Computed values

Within HSE06@PBE, cubic Cs2PtI6 (space group Fm-3m, No. 225) is found to have a theoretical band gap of 1.27 eV. As measured, it has an optical gap of 1.3 eV (powder, UV-vis-NIR with integrating sphere).
orthorhombic FrFeF3 (space group Ama2, No. 40) was studied in r2SCAN+U, where its density equals 6.39 g/cm³ and its energy above competing phases equals 7 meV/atom.
SrMn3O4 (space group I-42m) was studied in HSE06, where its theoretical least direct gap equals 1.58 eV.
Bi2Te3 (space group P-3m1) was studied in r2SCAN+rVV10, where its bulk modulus equals 28 GPa. Experiment gives Bi2Te3 (alpha, rhombohedral tetradymite, R-3m) a bulk modulus of 32.5 GPa.
Within r2SCAN, Ru5Pt (space group R32) is found to have a resistivity times mean free path, ρλ (along c) of 5.706 10⁻¹⁶ Ω m².
trigonal Rb3LaF6 (space group P-3m1, No. 164) was studied in r2SCAN, where its volume equals 20.7 Å³/atom.
tetragonal LiBe2BS4 (space group I-4, No. 82) was studied in r2SCAN, an upper bound, where its depth of the polar well equals 0.0 meV per atom and its barrier to reversing the polarisation equals 0.0 meV per atom.
Within r2SCAN, Li5Cu2Si2 (space group P-3m1) is found to have a net moment of 0.00 μB/atom.
Within r2SCAN, monoclinic InAlCm2O6 (space group P21/c, No. 14) is found to have a theoretical band gap of 3.66 eV.
rhombohedral LiSi6S (space group R-3m, No. 166) was studied in r2SCAN+rVV10, without spin-orbit coupling, averaged at 300 K, where its mean hole mass equals 0.41 mₑ.
Within PBEsol, cubic WRu2Al (space group Fm-3m, No. 225) is found to have a lowest optical phonon at the zone centre (negative if imaginary) of 145.4 cm⁻¹.
Within HSEsol, ceria (CeO2) (space group Fm-3m) (+1.5% biaxial strain in the (001) plane) is found to have a theoretical band gap of 3.35 eV. Experiment gives unstrained CeO2 (Fm-3m) a band gap of 3.2 eV (bulk).
rhombohedral AuInO2 (space group R-3m, No. 166) was studied in HSE06, where its theoretical band gap equals 0.99 eV.
Within r2SCAN, tetragonal LiBa2CuN2 (space group P42/mnm, No. 136) is found to have a bulk modulus of 57 GPa.
Within HSE06, tetragonal CsNa9Lu10O20 (space group I-4, No. 82) is found to have a net moment of 0.00 μB/atom.
zinc blende MgSe was studied in GW (G0W0 from PBEsol), where its theoretical smallest direct gap equals 4.060 eV. When MgSe (F-43m) is measured, the band gap is 4.05 eV (zinc blende, 300 K).
Within r2SCAN, TiO2-II (space group Pbcn) is found to have a lattice constant a of 4.550 Å, a lattice constant b of 5.515 Å, a lattice constant c of 4.909 Å, a density of 4.306 g/cm³ and a mean distance to the nearest neighbour of 1.880 Å. When it is measured, a = 4.531, b = 5.501, c = 4.906 Å (powder, on the paper's own axes) and the density is 4.329 g/cm³ (TiO2 II (α-PbO2 type)).
Within r2SCAN, from the optical spectrum, tetragonal CaLuPd2 (space group P4/mmm, No. 123) is found to have a plasma energy of the free electrons of 5.82 eV.
Within HSE06@PBE, alpha-B6O (-1% isotropic strain within the (0001) plane) is found to have a theoretical smallest direct gap of 2.880 eV.
TaNbO2Cl4 (space group C2) was studied in r2SCAN+rVV10 with independent particles and HSE06's gap, at long wavelengths, where its long-wave birefringence by independent particles equals 0.439 and its long-wave refractive index by independent particles equals 2.25.
Within optB86b-vdW, PbSb (space group Fm-3m) is found to have a density of 8.64 g/cm³ and a states at Fermi level of 0.671 per eV per atom.
TiNbRu2 (space group P4/mmm) was studied in PBEsol, where its density of states within about 0.2 eV of the Fermi level equals 0.753 states/eV per atom, its mean Fermi velocity equals 3.537 10⁵ m/s, its shear modulus (Hill average) equals 91.72 GPa, its Young's modulus (Hill average) equals 244.6 GPa, its elastic constant C11 equals 383.9 GPa and its elastic constant C12 equals 158.9 GPa.
hexagonal K6CdO4 (space group P63mc, No. 186) was studied in an optimally tuned hybrid (PBE-based), where its tuned share of exact exchange at short range equals 23.3 % and its spread of the Wannier function that it's tuned on equals 4.63 Å².
cubic KNaSiF6 (space group F-43m, No. 216) was studied in an estimate of Eu²⁺'s light (r2SCAN+U ΔSCF and a learned potential's force constants), where its estimated Stokes shift of Eu²⁺ equals 0.17 eV and its estimated width of Eu²⁺'s emission band at 300 K equals 167 meV.
a solid solution of 25 mol% GaS in GaSe, Be-doped at a level of 10^17.5 cm⁻³, after growth at 900 °C with anion share 1 was studied in r2SCAN (remark: in holes, at the solubility limit), where its log10 of the doping limit per cm³ equals 16.52.
orthorhombic KNbO3 was studied in r2SCAN, of the electrons alone, at long wavelengths, where its refractive index equals 2.212 and its birefringence equals 0.178. In experiments on it, the refractive index is 2.33 (at 633 nm) and the size of the birefringence is 0.1323 (orthorhombic, single crystal, at 1064 nm).
Within r2SCAN+rVV10, Cs3(PF6)2I (space group R-3c) is found to have a shear modulus of 3.3 GPa and a Young's modulus of 9.2 GPa.
Within r2SCAN, for the best-conducting or the mean polarisation, monoclinic GeNbS4 (space group Pm, No. 6) (remark: above a zero of ε1 at 1.20 eV that is too damped to count) is found to have an energy of the lowest plasmon for the best-conducting or the mean polarisation of 20.02 eV.
Within HSE06+D3(BJ), the (0 1 0) face of orthorhombic ordered Sn0.5Ge0.5N (space group Ima2, No. 46) (3.8 Å thick layer) is found to have a theoretical smallest direct gap of 1.996 eV.
Within PBEsol, β-brass (CuZn) (space group Pm-3m) (at 12 GPa) is found to have a phonon-limited resistivity at 300 K of 3.3 μΩ cm. As measured, CuZn (Pm-3m) at ambient pressure has a resistivity of 5 μΩ cm.
CsCu2P (space group R-3m) was studied in HSE06, where its theoretical band gap equals 2.34 eV.
trigonal Na3Al(BO3)2 (space group P-3, No. 147) was studied in r2SCAN, where its net moment equals 0.00 μB/atom.